Calculated properties

## KPO3NH3 (space group P21/c, monoclinic)
r2SCAN meta-GGA results
vibrational free energy (50 K): 167 meV/atom
vibrational free energy (100 K): 165 meV/atom
vibrational free energy (200 K): 157 meV/atom
vibrational free energy (298 K): 145 meV/atom
vibrational free energy (600 K): 81 meV/atom
vibrational free energy (1000 K): -45 meV/atom

## CeMgNi4 (space group F-43m, cubic)
r2SCAN meta-GGA results
plasmonic quality −ε1/ε2 at 633 nm: 0.15
sunlight absorbed by an opaque piece: 38 %
daylight through a 10 nm film: 19 %
mean interband ε2 from 800 to 2500 nm: 54

## NaPbIrH6 (space group F-43m)
DFT (PBEsol) results
shear modulus (Hill average): 16.07 GPa
Young's modulus (Hill average): 42.95 GPa
elastic constant C11: 71.15 GPa
elastic constant C12: 29.93 GPa
elastic constant C44: 13.60 GPa

## langasite-type La3Ga5ZrO14
r2SCAN meta-GGA results
largest longitudinal e: 0.22 C/m²
largest longitudinal d: 2.4 pC/N
largest shear d: 5.2 pC/N
size of hydrostatic d: 0.0 pC/N
largest longitudinal g: 13.8 mV m/N
largest thickness coupling k2: 0.2 %

## Co3Ir2Pt2 (space group C2/m)
r2SCAN meta-GGA results
nearest neighbours (Co–Co): 2.55 Å
nearest neighbours (Ir–Ir): 2.58 Å
nearest neighbours (Co–Ir): 2.63 Å
nearest neighbours (Co–Pt): 2.64 Å

## amorphous (SiO2)0.64(SrO)0.36
r2SCAN+rVV10 results
remark: a learned potential made the glass
density: 3.297 g/cm³
Young's modulus: 62.711 GPa
mean coordination of the cations: 5.089
mean bond length: 2.117 Å
formation energy: -3.135 eV/atom

## Sc4NbCo5 (space group P4/mmm, tetragonal)
r2SCAN meta-GGA results
lattice constant a: 3.119 Å
lattice constant c: 15.77 Å
density: 6.138 g/cm³
mean distance to the nearest neighbour: 2.673 Å
shortest distance between two atoms: 2.626 Å

## CsK2Sb (space group Fm-3m), Cs vacancy, in the growth that favours it most
r2SCAN+rVV10 with HSE06 band edges results
remark: further charges may be stable
formation energy with Fermi level in mid gap: -0.39 eV

## HoCr6Ge6 (space group Amm2, orthorhombic)
r2SCAN meta-GGA results
remark: One compound that might be among its lowest competing phases, Cr11Ge8 (from the Materials Project, space group Pnma, with 76 atoms in its primitive cell), went uncalculated, so the energy above the hull may be too low
energy above hull: 9 meV/atom

## Ir5Ga4Al (space group P4/mmm, tetragonal)
r2SCAN meta-GGA results
resistivity times mean free path along worst axis: 19.7 ×10⁻¹⁶ Ω m²

## In2Te3 (space group P1, triclinic), two-dimensional crystal, 1-layer
HSE06+D3(BJ) results
surface ionization energy: 5.54 eV

## MnIrCuGa (space group F-43m, cubic)
r2SCAN+SOC results
magnetic anisotropy constant: 8.28 MJ/m³
magnetic anisotropy energy: 2.8 meV per magnetic atom

## SrIn(BO3)2 (space group R-3, rhombohedral)
r2SCAN meta-GGA results
remark: metallic, and in good metals electrons carry most of the heat
bulk over shear modulus: 2.63
longitudinal sound speed: 5.98 km/s
transverse sound speed: 3.00 km/s
mean sound speed: 3.37 km/s
Debye temperature: 432 K
minimum lattice thermal conductivity: 1.2 W/(m K)

## AgTeI3 (space group P1)
r2SCAN+rVV10 results
theoretical least direct gap with spin-orbit coupling: 0.84 eV

## V2WFe (space group Fm-3m, cubic)
r2SCAN+SOC results
theoretical band gap: 0.00 eV

## Ba2SeS (space group Pmmn, orthorhombic)
r2SCAN+rVV10 results
shear modulus: 25.0 GPa
Young's modulus: 62.9 GPa
Poisson ratio: 0.26
density: 4.66 g/cm³
hydrostatic bulk modulus: 43.5 GPa
universal anisotropy index: 1.0

## AlF3 (space group Pm-3m)
HSE06, on the structure from r2SCAN, of the electrons alone, at long wavelengths results
birefringence in HSE06: 0.000
refractive index in HSE06: 1.354
experimental value: AlF3 (R-3c): refractive index 1.38 (at 589 nm)

## CuAl (space group P6/mmm, hexagonal)
optB86b-vdW results
volume: 15.1 Å³ per atom
experimental value: CuAl (C2/m): volume 14.03 Å³/atom (diffraction)

## MgZrSb2 (space group P-3m1, trigonal)
HSE06 hybrid DFT results
theoretical band gap: 0.00 eV

## La2SeS3 (space group Imm2, orthorhombic)
DFT (PBEsol) results
mean electronic relative permittivity: 6.842
long-wavelength refractive index (mean over directions): 2.616

## PbH3BCl5NSi (space group P21/m, monoclinic)
rVV10 results
remark: without LO-TO splitting
top optical phonon: 1852 cm⁻¹

## Y4Ga2N (space group I4/mmm, tetragonal)
r2SCAN meta-GGA results
phonon-limited resistivity at 300 K along the best direction: 67.89 μΩ cm

## RbSb2 (space group C2/m, monoclinic), p-type transport
r2SCAN+SOC results
remark: The undoped crystal's own electrons and holes change the coefficient by 10 μV/K or more up to 10¹⁸ per cm³ at 600 K and up to 10¹⁹ at 900 K, and the second set's often at heavier doping and lower temperature too. Those values, of which some even have their sign reversed, hang on the gap, and on giving electrons and holes the same relaxation time. r2SCAN usually makes a gap too narrow. HSE06 gives these bands a gap of 0.83 eV
highest power factor over relaxation time (300 K): 3.7 ×10¹⁰ W/(m K² s)
highest power factor over relaxation time (600 K): 10 ×10¹⁰ W/(m K² s)
highest power factor over relaxation time (900 K): 16 ×10¹⁰ W/(m K² s)

## BaBiO2I (space group Cmcm, orthorhombic), T/K = 600
r2SCAN meta-GGA results
median free path (heat carriers): 8.3 nm
median speed (heat carriers): 1.6 km/s
median lifetime (heat carriers): 5.5 ps

## MgS (space group F-43m, cubic), scandium on the magnesium site (ScMg), at the allowed chemical potentials that minimize its formation energy
r2SCAN with HSE06 band edges results
remark: further charges may be stable
formation energy with Fermi level in mid gap: 0.05 eV

## CaTiSe3 (space group P63/mmc, hexagonal)
HSE06 hybrid DFT results
theoretical band gap: 0.00 eV

## Ni5CuSi3 (space group P63/mcm)
r2SCAN meta-GGA results
permittivity at 633 nm (ε1): -0.58
permittivity at 633 nm (ε2): 12

## CaH2Br2 (space group P-1, triclinic)
r2SCAN shifted to the HSE06 gap results
refractive index at long wavelengths: 1.73
electronic permittivity: 3.01
refractive index at 589 nm: 1.76
birefringence at long wavelengths: 0.065
birefringence at 589 nm: 0.069
Abbe number: 36

## CsSrHF2 (space group P4/mmm, tetragonal)
HSE06 hybrid DFT results
theoretical least direct gap: 5.23 eV
theoretical band gap with spin-orbit coupling: 5.03 eV

## TiAu (space group P4/mmm, tetragonal)
r2SCAN meta-GGA results
colour CIELAB (L*): 76
colour CIELAB (a*): -3
colour CIELAB (b*): 4
colour CIELAB (C*): 4

## YHfNbO6 (space group P-31c, trigonal), cell parameters taken from LaHfNbO6
r2SCAN meta-GGA results
lowest optical phonon at the zone centre (negative if imaginary): 26.46 cm⁻¹
mean electronic relative permittivity: 4.280
long-wavelength refractive index (mean over directions): 2.069
birefringence (extraordinary less ordinary index): -0.213

## Co8Ni2Pt (space group C2/m)
PBEsol+DMFT results
largest lasting moment of a d shell in the paramagnet: 0.998 μB
largest instantaneous moment of a d shell: 1.686 μB
mass enhancement of the quasiparticles: 2.595